{"compound": "Co4FeW3", "space_group": "I4/mmm, #139", "method": "MACE-MPA-0 (machine-learned potential)", "volume [Å³ per atom]": 12.5}
{"compound": "Dy2CdTe4", "space_group": "Fd-3m", "method": "r²SCAN+rVV10", "volume [Å³ per atom]": 34.9}
{"compound": "CdPb4Te3Se2", "space_group": "C2/m, #12", "method": "GFN1-xTB (tight binding)", "volume [Å³ per atom]": 28.3}
{"compound": "C18H8N4O2", "space_group": "C2/m", "system": "at 6 GPa", "expt.": "C18H8N4O2 (C2/m) at ambient pressure: volume = 10.04 Å³/atom (296 K, diffraction)", "method": "rVV10", "volume [Å³ per atom]": 8.1}
{"compound": "CoMoTaTi", "space_group": "F-43m, #216", "method": "r²SCAN", "volume [Å³ per atom]": 14.9}
{"compound": "CuIn3P2S2", "space_group": "P-4m2", "method": "HSE", "volume [Å³ per atom]": 23.6}
{"compound": "FeNi12Rh5", "space_group": "Cmmm", "method": "r²SCAN", "volume [Å³ per atom]": 11.7}
{"compound": "Sc3Ag4Si4", "space_group": "Immm", "method": "r²SCAN", "volume [Å³ per atom]": 18.0}
{"compound": "Rh4Ga4Cu6YLaO24", "space_group": "Fd-3, #203", "method": "r²SCAN", "volume [Å³ per atom]": 10.0}
{"compound": "C15 Rh2La", "space_group": "Fd-3m, #227", "expt.": "volume = 18.49 Å³/atom (diffraction)", "method": "rVV10", "volume [Å³ per atom]": 19.6}
{"compound": "CuNi2Se6", "space_group": "C2/m, #12", "system": "+1% [010] uniaxial strain", "method": "r²SCAN", "remark": "doubtful: it relaxed to a cell whose proportions differ from the given one's by over 8%", "volume [Å³ per atom]": 19.0}
{"compound": "UNiCeO6", "space_group": "P-31c, #163", "method": "r²SCAN+U", "volume [Å³ per atom]": 13.5}